Computed values

crystal	space group	method	remark	result	expt.
U2Si	P-3m1	r2SCAN	the magnetic order is undecided	largest atomic moment 0.52 μB; magnetisation 0.00 T; size of the spin polarisation at Fermi level 0.0 %; lead of parallel spins over the best other order -3 meV per magnetic atom	-
tetragonal Cr2TaO6	P42/mnm	r2SCAN+U	-	largest atomic moment 2.16 μB; magnetisation 0.62 T; size of the spin polarisation at Fermi level 100 %; lead of parallel spins over the best other order 36 meV per magnetic atom	-
Fe2V3O8	Cmc21	r2SCAN+U	-	largest atomic moment 3.78 μB; magnetisation 0.00 T	-
MgMnCl4	Fdd2	r2SCAN+U	-	largest atomic moment 4.49 μB; magnetisation 0.00 T; lead of parallel spins over the best other order -15 meV per magnetic atom	-
double perovskite La2CoTiO6	-	r2SCAN+U	-	largest atomic moment 2.61 μB; magnetisation 0.00 T; lead of parallel spins over the best other order -4 meV per magnetic atom	ordered moment = 2.88 μB (for Co, 1.5 K, neutron powder diffraction)
orthorhombic CoCl2·2H2O	Cmce	r2SCAN	-	largest atomic moment 2.47 μB; magnetisation 0.00 T; lead of parallel spins over the best other order -83 meV per magnetic atom	CoH4(ClO)2 (C2/m): ordered moment = 3.3 μB (single crystal, for Co, neutron diffraction), saturation moment per atom = 0.3333 μB (in a saturating field, 4 K, magnetization)
CoMnTeO6	P42nm	r2SCAN+U	-	largest atomic moment 2.81 μB; magnetisation 0.75 T; lead of parallel spins over the best other order 16 meV per magnetic atom	-
cubic Li2MnTl	Fm-3m	r2SCAN	-	largest atomic moment 4.33 μB; magnetisation 0.72 T; size of the spin polarisation at Fermi level 36 %; lead of parallel spins over the best other order 55.2 meV per magnetic atom	-
orthorhombic Ce4Ni2C4N	Pmmm	r2SCAN	the magnetic order is undecided	largest atomic moment 0.55 μB; magnetisation 0.07 T; size of the spin polarisation at Fermi level 13 %; lead of parallel spins over the best other order -1 meV per magnetic atom	-
KBa2GdO4	I-42m	r2SCAN	the magnetic order is undecided	largest atomic moment 6.81 μB; magnetisation 0.55 T; lead of parallel spins over the best other order 0.0 meV per magnetic atom	-
AgVOF5	Imm2	r2SCAN+rVV10	-	largest atomic moment 0.38 μB; magnetisation 0.00 T; lead of parallel spins over the best other order -36 meV per magnetic atom	-
hexagonal ThUAl6	P-6m2	PBE	-	largest atomic moment 2.20 μB; magnetisation 0.00 T; size of the spin polarisation at Fermi level 0.0 %; lead of parallel spins over the best other order -19 meV per magnetic atom	-
orthorhombic Sr4Fe4O11	Cmmm	r2SCAN	-	largest atomic moment 3.68 μB; magnetisation 0.00 T; lead of parallel spins over the best other order -166 meV per magnetic atom	ordered moment = 3.55 μB (orthorhombic oxygen-vacancy-ordered perovskite, powder, for Fe, neutron diffraction)
orthorhombic FeSbAs	Pmn21	r2SCAN	-	largest atomic moment 1.89 μB; size of the spin polarisation at Fermi level 0.0 %	-
U3SiB4	Pmmm	r2SCAN	the magnetic order is undecided	largest atomic moment 1.35 μB; magnetisation 0.00 T; size of the spin polarisation at Fermi level 0.0 %; lead of parallel spins over the best other order -1 meV per magnetic atom	-
tetragonal GdRuSi	P4/nmm	r2SCAN	-	largest atomic moment 7.22 μB; magnetisation 1.52 T; size of the spin polarisation at Fermi level 4 %; lead of parallel spins over the best other order 26 meV per magnetic atom	saturation moment per atom = 2.3 μB (CeFeSi type, 4 K, approximate, field-oriented free powder, magnetometry)
trigonal Zr2OCl	P-3m1	r2SCAN+rVV10	-	largest atomic moment 0.11 μB; magnetisation 0.05 T; size of the spin polarisation at Fermi level 52 %; lead of parallel spins over the best other order 7.1 meV per magnetic atom	-
tetragonal BaMn2GeAs	I4mm	r2SCAN	-	largest atomic moment 3.79 μB; magnetisation 0.00 T; size of the spin polarisation at Fermi level 0.0 %; lead of parallel spins over the best other order -206 meV per magnetic atom	-
tetragonal Na4CrH5	P4/nmm	r2SCAN	-	largest atomic moment 2.73 μB; magnetisation 0.00 T; size of the spin polarisation at Fermi level 0.0 %; lead of parallel spins over the best other order -694 meV per magnetic atom	-
cubic VMoRe2	Fm-3m	r2SCAN	-	largest atomic moment 0.32 μB; magnetisation 0.06 T; size of the spin polarisation at Fermi level 22 %; lead of parallel spins over the best other order 5 meV per magnetic atom	-
cubic Na2Mn2P3O9N	P213	r2SCAN+rVV10	the magnetic order is undecided	largest atomic moment 4.22 μB; magnetisation 0.00 T; lead of parallel spins over the best other order -13 meV per magnetic atom	-
rhombohedral CsNiF6	R-3	r2SCAN+U	-	largest atomic moment 0.15 μB; magnetisation 0.09 T; size of the spin polarisation at Fermi level 100 %; lead of parallel spins over the best other order 24 meV per magnetic atom	-
rhombohedral BiMn3F12	R-3	PBE	-	largest atomic moment 3.19 μB; magnetisation 0.53 T; lead of parallel spins over the best other order 14.6 meV per magnetic atom	-
KCuFeS2	I-4m2	r2SCAN	-	largest atomic moment 3.09 μB; magnetisation 0.00 T; lead of parallel spins over the best other order -18 meV per magnetic atom	-
Li3Mn2O5	C2/m	r2SCAN+U	-	largest atomic moment 3.29 μB; magnetisation 0.00 T; lead of parallel spins over the best other order -24 meV per magnetic atom	-
monoclinic LiBa2Fe2N3	C2/c	r2SCAN	-	largest atomic moment 2.48 μB; magnetisation 0.00 T; lead of parallel spins over the best other order -432 meV per magnetic atom	-
orthorhombic CrP2	Pnnm	r2SCAN+rVV10	-	largest atomic moment 2.18 μB; magnetisation 0.00 T; lead of parallel spins over the best other order -127.3 meV per magnetic atom	-
hexagonal ScMn6Zn2Ge4	P6/mmm	r2SCAN	-	largest atomic moment 2.86 μB; magnetisation 0.00 T; size of the spin polarisation at Fermi level 0.0 %; lead of parallel spins over the best other order -22.1 meV per magnetic atom	-
trigonal Ba2Mn2AuP3	P3m1	r2SCAN+rVV10	-	largest atomic moment 3.92 μB; magnetisation 0.00 T; size of the spin polarisation at Fermi level 0.0 %; lead of parallel spins over the best other order -309.3 meV per magnetic atom	-
cubic FeOF	P213	r2SCAN+U	-	largest atomic moment 3.89 μB; magnetisation 0.00 T; lead of parallel spins over the best other order -183 meV per magnetic atom	FeOF (tetragonal, P42/mnm): ordered moment = 4.8 μB (for Fe, neutron diffraction)
rhombohedral SrCoGe2O6	R-3	r2SCAN+U	the magnetic order is undecided	largest atomic moment 2.61 μB; magnetisation 0.26 T; lead of parallel spins over the best other order 0.0 meV per magnetic atom	-
tetragonal CrMnSn4	P4/nbm	r2SCAN	-	largest atomic moment 3.72 μB; magnetisation 0.00 T; size of the spin polarisation at Fermi level 0.0 %; lead of parallel spins over the best other order -40 meV per magnetic atom	-